rhombohedral GaSb$_3$(PO$_4$)$_6$ (R3) by DFT (r2SCAN) -> phonon contribution to the entropy (T = 50 K) 31 J/(mol K), phonon contribution to the entropy (T = 100 K) 122 J/(mol K), phonon contribution to the entropy (T = 200 K) 333 J/(mol K), phonon contribution to the entropy (T = 298 K) 520 J/(mol K), phonon contribution to the entropy (T = 600 K) 966 J/(mol K), phonon contribution to the entropy (T = 1000 K) 1357 J/(mol K)
Y3RuO7 (Amm2) by DFT (r2SCAN) -> C$_v$(50 K) 32 J/(mol K), C$_v$(100 K) 89 J/(mol K), C$_v$(200 K) 174 J/(mol K), C$_v$(298 K) 216 J/(mol K), C$_v$(600 K) 256 J/(mol K), C$_v$(1000 K) 267 J/(mol K)
YHf (P-6m2) by DFT (r2SCAN) -> E above hull 204 meV per atom, cohesion energy 5.04 eV/atom, Fermi-level density of states 1.33 per eV per atom, band-structure Sommerfeld coefficient γ$_{band}$ 6.28 mJ/(mol K²), D$_{calc}$ 8.32 g/cc, energy of formation including the spin-orbit interaction 0.202 eV/atom
orthorhombic RuPt (Pmma) by PBEsol+DMFT -> Sommerfeld coefficient γ 8.702 mJ/(mol K²)
hexagonal YRhIn (P-62m) by DFT (r2SCAN) -> E above hull 6 meV per atom, cohesion energy 4.82 eV/atom, Fermi-level density of states 0.59 per eV per atom, band-structure Sommerfeld coefficient γ$_{band}$ 4.20 mJ/(mol K²), D$_{calc}$ 8.03 g/cc
Hf2Mn3Ga (P63/mmc) by PBEsol+DMFT -> Sommerfeld coefficient γ 18.558 mJ/(mol K²)
a-Y-Ta-Ti-Sc-O (cation ratio Y:Ta:Ti:Sc = 45:24:22:9) by r²SCAN+rVV10 (remark: a learned potential made the glass) -> vibrational entropy (300 K) 2.37 k_B per atom, ZPE 67.7 meV per atom
triclinic NiTaO$_3$ (P-1) by a learned potential, harmonic, on a structure that the potential relaxed and DFT didn't -> upper-to-lower edge frequency ratio of the lowest phonon band gap (machine-learning potential, 1 if no gap) 1, ZPE (MLIP) 63.8 meV per atom, vibrational entropy at 298 K from a machine-learning potential 110.0 J/(mol K)
tetragonal BaRh$_4$Sn$_6$ (I-42m) by DFT (r2SCAN) -> E above hull 0.0 meV per atom, cohesion energy 4.51 eV/atom, Fermi-level density of states 0.29 per eV per atom, band-structure Sommerfeld coefficient γ$_{band}$ 7.5 mJ/(mol K²), D$_{calc}$ 8.63 g/cc, energy of formation including the spin-orbit interaction -0.564 eV/atom
cubic SrCa$_3$Pd (Pm-3m) by DFT (r2SCAN) -> E above hull 30 meV per atom, cohesion energy 2.74 eV/atom, Fermi-level density of states 0.49 per eV per atom, band-structure Sommerfeld coefficient γ$_{band}$ 5.75 mJ/(mol K²), D$_{calc}$ 2.74 g/cc
tetragonal WNi$_8$ (I4/mmm) by DFT (r2SCAN) -> E above hull 19 meV per atom, cohesion energy 5.04 eV/atom, Fermi-level density of states 1.01 per eV per atom, band-structure Sommerfeld coefficient γ$_{band}$ 21.51 mJ/(mol K²), D$_{calc}$ 11.01 g/cc, energy of formation including the spin-orbit interaction -0.013 eV/atom
monoclinic Ba$_2$SrTeO$_6$ (C2/m) by DFT (r2SCAN) -> phonon contribution to the entropy (T = 50 K) 30 J/(mol K), phonon contribution to the entropy (T = 100 K) 88 J/(mol K), phonon contribution to the entropy (T = 200 K) 186 J/(mol K), phonon contribution to the entropy (T = 298 K) 261 J/(mol K), phonon contribution to the entropy (T = 600 K) 416 J/(mol K), phonon contribution to the entropy (T = 1000 K) 538 J/(mol K)
rhombohedral SrGaO (R-3m) by PET-MAD, harmonic, at constant volume, on a structure that the potential relaxed and DFT didn't -> constant-volume heat capacity C$_V$ at 298 K (MLIP, harmonic approximation) 68.1 J/(mol K)
hexagonal nickel diselenide (NiSe2) (P6$_3$/mmc) by PBEsol+DMFT -> Sommerfeld coefficient γ 4.875 mJ/(mol K²) [experiment: NiSe2 (Pa-3): Sommerfeld coefficient 8.49 mJ/(mol K²) (by heat capacity)]
tetragonal NiRhCo$_8$ (P4/m) by PBEsol+DMFT -> Sommerfeld coefficient γ 160.1 mJ/(mol K²)
Ag9In4 with Cu on 7 of 36 Ag sites and Pb on 3 of 16 In sites by DFT (r2SCAN) -> relative formation volume -5.98 %, formation energy -0.00382 eV/atom, reaction energy for formation from competing phases 0.041 eV/atom